Simulation summary

We ran r²SCAN on Sn2NiTa6 (P-62m) and found that its formation energy is -0.04 eV/atom.
We ran PBE0 on TiSi3O8 (P2/m) (+1.5% equibiaxial strain in (001)) and found that its computed band gap is 3.60 eV.
When YICl2 (C2/m) is calculated with r2SCAN+rVV10, the computed least direct gap with spin-orbit coupling is 3.70 eV.
We ran r2SCAN+U on CrSrAsO6 (P312) and found that its electrons per atom (filled shells, O 2p) is 4.9 and its band centre from the valence band top (filled shells, O 2p) is -2.91 eV.
We ran rev-vdW-DF2 on zinc(II) oxide and found that its volume is 12.1 Å³/atom. As measured, it has a volume of 11.90 Å³/atom (293 K, diffraction).
We ran r²SCAN on Cu2Pd2Ti (C2/m) and found that its resistivity times mean free path along worst axis is 15.6 ×10⁻¹⁶ Ω m².
When Rb2CuCoCl6 (C2/m) is calculated with r2SCAN+U, the electron mass (along c) is 1.4 m_e, the electron mass (along b) is 1.7 m_e and the electron mass (normal to the bc plane) is 7.2 m_e.
We ran r2SCAN+rVV10 on RuBi4 (P4/nbm) and found that its bulk modulus is 70 GPa.
We ran r2SCAN with HSE06 band edges on the point defect V_O in Hf3Y4O12 (P-1) (most favourable growth environment for this defect, position 2i, (x, y, z) = (0.33, 0.42, 0.53)) (remark: further charges may be stable) and found that its formation energy with Fermi level at valence band top (charge +2) is -7.00 eV, its formation energy with Fermi level at valence band top (charge +1) is -3.17 eV and its formation energy with Fermi level at valence band top (charge 0) is 1.06 eV.
When Ca2YAg9 (R-3m) is calculated with r²SCAN, the resistivity times mean free path along worst axis is 17.5 ×10⁻¹⁶ Ω m².
We ran HSE06 on Al3Ga2As3Sb2 (Imm2) (+1.5% equibiaxial strain in (001)) and found that its lowest optical phonon at the zone centre (negative if imaginary) is 56.64 cm⁻¹.
We ran r2SCAN+rVV10 on the (0001) facet of LiMg10O10HF2 (R-3m) (against: CdTe) and found that its surface semilocal ionisation energy is 8.38 eV and its surface semilocal electron affinity is 3.01 eV.
When lanthanum fluoride selenide (R-3m) is calculated with r²SCAN, the lowest optical phonon at the zone centre (negative if imaginary) is 26.45 cm⁻¹, the mean lattice thermal conductivity at 300 K is 3.428 W/(m K), the lattice thermal conductivity across the c axis at 300 K is 3.715 W/(m K), the lattice thermal conductivity along the c axis at 300 K is 2.855 W/(m K) and the mean lattice thermal conductivity at 300 K with a single isotope of each element is 3.451 W/(m K).
When the point defect K_Ba in Ba3V2O18P4 (P-1) (2i, frac. coords. 0.42 0.79 0.41, atomic μ fixed by the host's decomposition phases) is calculated with r2SCAN with HSE06 band edges (remark: further charges may be stable), the formation energy with Fermi level at valence band top (charge 0) is 1.43 eV and the formation energy with Fermi level at valence band top (charge -1) is 2.61 eV.
We ran HSE06 with spin–orbit coupling on p-type carriers in lithium trihydrogen selenite (Pc) and found that its Seebeck coefficient at 900 K (doping 1e+18 per cm³) is 780 μV/K, its Seebeck coefficient at 900 K (doping 1e+19 per cm³) is 582 μV/K, its Seebeck coefficient at 900 K (doping 1e+20 per cm³) is 384 μV/K and its Seebeck coefficient at 900 K (doping 1e+21 per cm³) is 187 μV/K.
When UCd3O6 (R-3) is calculated with r2SCAN shifted to the HSE06 gap, the refractive index at long wavelengths is 2.05, the electronic permittivity is 4.19, the refractive index at 589 nm is 2.10, the birefringence at long wavelengths is 0.020, the birefringence at 589 nm is 0.023 and the Abbe number is 25.
When P-62m tantalum nitride (11-20)/P42/mnm magnesium fluoride (100) is calculated with r2SCAN+rVV10, the shortest distance across is 2.05 Å.
When PbLi2GeS3Se (Cm) (+1% equibiaxial strain in (010)) is calculated with GGA-PBEsol, the lowest optical phonon at the zone centre (negative if imaginary) is 24.61 cm⁻¹, the mean electronic relative permittivity is 8.281 and the long-wavelength refractive index (mean over directions) is 2.878.
We ran r²SCAN on Ga4HgP4Se (R3m) and found that its bulk over shear modulus is 1.80, its longitudinal sound speed is 5.13 km/s, its transverse sound speed is 2.90 km/s, its mean sound speed is 3.22 km/s, its Debye temperature is 344 K and its minimum lattice thermal conductivity is 0.78 W/(m K).
We ran r2SCAN+rVV10 on glassy Al0.89La0.11Ox (remark: a learned potential made the glass) and found that its harmonic heat capacity (500 K) is 0.832 J/(g K) and its harmonic heat capacity (600 K) is 0.874 J/(g K).
We ran r2SCAN+rVV10 on GaInZnTe2Se2 (P1) (at 600 kelvin) and found that its lattice thermal conductivity is 2.4 W/(m K), its isotopically pure lattice thermal conductivity is 2.4 W/(m K), its lattice thermal conductivity in 100 nm grains is 1.5 W/(m K), its lattice thermal diffusivity is 1.7 mm²/s, its isochoric heat capacity is 1.43 MJ/(m³ K) and its heat capacity weighted anharmonic linewidth percent of frequency is 2.5.
We ran r2SCAN+rVV10 with HSE06 band edges on P63mc AlN(10-10) on Pmc21 AlGaN2(010) [wurtzite (10-10)] and found that its valence offset (film less substrate) is -0.450 eV and its conduction offset (film less substrate) is 0.805 eV.
We ran HSE06 on a chemically disordered alloy of ZnSiP1.781As0.219 (I-42d) and found that its gaps to the conduction edge at other points (near k = (0.07, 0, 1)) is 2.14 eV.
We ran LDA on RuFeBe2Si2 (Amm2) and found that its computed band gap is 0.00 eV.
When PtZnLa2O6 (P21/c) is calculated with r²SCAN, the strongest infrared line is 395 cm-1, the strongest infrared line's intensity is 1040 km/mol, the total infrared intensity is 7619 km/mol and the highest polar longitudinal frequency is 639 cm-1.
We ran r²SCAN on GaRhTa (P-6m2) and found that its volume is 15.2 Å³/atom.
We ran r2SCAN with HSE06 band edges on Sn on Bi's site in RbBiCr4O14 (P21/c) and found that its emission width at 300 K (hole capture at charge -1) is 0.56 eV.
When the La_Zr–Si_Hf pair in ordered Hf0.5Zr0.5O2 (Pc) (alloy with ordered site occupancy) is calculated with HSE06, the binding energy (positive if they attract) (Fermi level at mid-gap) is 0.81 eV and the binding energy (positive if they attract) (between neutral defects) is 1.01 eV.
When 1T-PdSe2 (P-3m1) is calculated with r2SCAN+rVV10, the bulk modulus is 63 GPa.
We ran HSE06 on Zn3Hg3S2Se4 (P3m1) and found that its computed band gap is 0.72 eV.
When Mo6LaTe8 (R-3) is calculated with r2SCAN+rVV10, the permittivity at 633 nm (ε1) is 17 and the permittivity at 633 nm (ε2) is 12.
We ran r²SCAN on Co5Ta3B2 (P4/mbm) (remark: metallic, and in good metals electrons carry most of the heat) and found that its bulk over shear modulus is 1.86, its longitudinal sound speed is 6.00 km/s, its transverse sound speed is 3.36 km/s, its mean sound speed is 3.74 km/s, its Debye temperature is 493 K and its minimum lattice thermal conductivity is 1.4 W/(m K).